## Co2TaAl3 (Cmmm)
PBEsol+DMFT results
electronic heat capacity coefficient γ: 12.786 mJ/(mol K²)

## NiAlCrO4 (P4122)
r²SCAN+U results
vibrational entropy (50 K): 2.1 J/(mol K)
vibrational entropy (100 K): 14.0 J/(mol K)
vibrational entropy (200 K): 54.6 J/(mol K)
vibrational entropy (298 K): 96.6 J/(mol K)
vibrational entropy (600 K): 196.0 J/(mol K)
vibrational entropy (1000 K): 280.0 J/(mol K)

## Ca2Ir2ZnGe3 (Cm)
r2SCAN results
energy above hull: 109 meV/atom
cohesive energy: 4.53 eV/atom
states at Fermi level: 0.42 per eV per atom
unenhanced Sommerfeld coefficient: 7.92 mJ/(mol K²)
density: 8.21 g/cm³
formation energy with spin-orbit coupling: -0.579 eV/atom

## Hf2Pd (I4/mmm)
r2SCAN results
energy above hull: 0.0 meV/atom
cohesive energy: 6.12 eV/atom
states at Fermi level: 0.58 per eV per atom
unenhanced Sommerfeld coefficient: 4.08 mJ/(mol K²)
density: 13.31 g/cm³
formation energy with spin-orbit coupling: -0.516 eV/atom

## K2USe3 (C2/m)
r²SCAN+rVV10 results
energy above hull: 0.0 meV/atom
cohesive energy: 4.27 eV/atom
states at Fermi level: 0.16 per eV per atom
unenhanced Sommerfeld coefficient: 2.28 mJ/(mol K²)
density: 5.01 g/cm³
formation energy with spin-orbit coupling: -1.610 eV/atom

## glassy In2O3-SiO2-SnO2 (molar ratio 34.2:34.9:30.9)
r²SCAN+rVV10 results
remark: a learned potential made the glass
vibrational entropy at 300 K: 2.33 k_B per atom
zero-point energy: 74.7 meV/atom

## WVTe4 (R3m), same cell size and shape as WMoTe4
PBEsol+DMFT results
electronic heat capacity coefficient γ: 19.344 mJ/(mol K²)

## MgCoSn2 (Cmcm)
r2SCAN results
energy above hull: 100 meV/atom
cohesive energy: 3.24 eV/atom
states at Fermi level: 0.38 per eV per atom
unenhanced Sommerfeld coefficient: 3.56 mJ/(mol K²)
density: 6.99 g/cm³
formation energy with spin-orbit coupling: 0.003 eV/atom

## Nb12MoSn3 (Pmmm)
r2SCAN results
energy above hull: 0.0 meV/atom
cohesive energy: 5.98 eV/atom
states at Fermi level: 0.82 per eV per atom
unenhanced Sommerfeld coefficient: 31.0 mJ/(mol K²)
density: 8.85 g/cm³
formation energy with spin-orbit coupling: -0.194 eV/atom

## Cu2CdSnTe2S2 (Fmm2)
r²SCAN+rVV10 results
energy above hull: 58 meV/atom
cohesive energy: 3.37 eV/atom
states at Fermi level: 0.007 per eV per atom
unenhanced Sommerfeld coefficient: 0.128 mJ/(mol K²)
density: 5.61 g/cm³
formation energy with spin-orbit coupling: -0.335 eV/atom

## PtGa (Pnma)
r2SCAN results
energy above hull: 0.0 meV/atom
cohesive energy: 4.97 eV/atom
states at Fermi level: 0.25 per eV per atom
unenhanced Sommerfeld coefficient: 1.18 mJ/(mol K²)
density: 13.17 g/cm³
formation energy with spin-orbit coupling: -0.675 eV/atom
experimental value: PtGa (P213): formation enthalpy -114.6 kJ/mol (298 K, direct synthesis calorimetry)

## LuNi4As2 (P4_2/mnm)
PBEsol+DMFT at 600 K with a fixed double counting results
magnetic ions' share of the states at the poorer edge of the gap by DMFT, taken as 0 if there is no gap or a wide band sets it: 0.00 %
electronic heat capacity coefficient by DMFT: 12.81 mJ/(mol K²)